Computed values

formula, symmetry, system, method, remark, result, experiment
Li10SrGe6O18, "P1, #1", -, r²SCAN, -, energy of formation -2.11 eV/atom, -
cesium barium platinum arsenide (CsBaPt2As2), "P-6m2, #187", -, r²SCAN, -, density 7.95 g/cm³; cohesive energy 4.10 eV/atom; states at Fermi level 0.87 per eV per atom, -
thallium selenide (Tl8Se7), "Fm-3m, #225", -, r²SCAN, -, energy of formation -0.31 eV/atom, -
CaMgAl, P-62m, -, r²SCAN, -, width of the hyperbolic range of photon energy 0.00 eV; chroma C* 3; lightness L* 84; redness a* 0.00; yellowness b* -3; least plasma energy over polarisations 3.61 eV, -
cesium rubidium mercury chloride (CsRbHgCl4), "Ama2, #40", -, r²SCAN+rVV10, -, density 3.93 g/cm³; energy above competing phases 36 meV/atom; cohesive energy 2.78 eV/atom, -
Pd6AuBi, Fm-3m, -, r²SCAN, -, energy of formation -0.18 eV/atom, -
rubidium lithium scandium chloride (Rb2LiScCl6), "Fm-3m, #225", -, r²SCAN+rVV10, -, density 2.89 g/cm³; energy above competing phases -18 meV/atom; cohesive energy 3.96 eV/atom, -
PbCuScS3, P21/m, -, "r²SCAN, of the electrons alone, at long wavelengths", -, refractive index 3.060; birefringence 0.271, -
AlBN2, "Cm, #8", "under biaxial strain of +1.6% in the (100) plane, other dimensions fixed", GGA-PBEsol, -, static permittivity 10.0, -
TiHfCP, "P4/mmm, #123", -, r²SCAN, -, lowest optical phonon at the zone centre (negative if imaginary) -117.0 cm⁻¹, -
AgHgNO3, Cm, -, r²SCAN+D4, -, energy of formation -0.24 eV/atom, -
fluorite-type strontium fluoride, -, -, LDA, -, lowest optical phonon at the zone centre (negative if imaginary) 244.7 cm⁻¹, -
PbGe2Br6, "P-31m, #162", -, r²SCAN+rVV10, -, volume 31.6 Å³/atom, -
Na, Im-3m, "+1% biaxial strain in the (110) plane, other dimensions held", EAM (force field), -, "energy relative to the unstrained cell 0.414 meV/atom; mean in-plane stress, positive in tension 0.164 GPa", -
ordered Zr0.5Ti0.5O2, "Pnc2, #30", -, HSE, -, computed least direct gap 4.81 eV, "Zr0.5Ti0.5O2 (alloy, Pbcn): band gap = 3.65 eV (diffuse reflectance at room temperature)"
B32 LiGa, -, -, GGA-PBE, doubtful, density of states within about 0.2 eV of the Fermi level 0.128 states/eV per atom; Drude plasma energy (mean over directions) 2.943 eV, -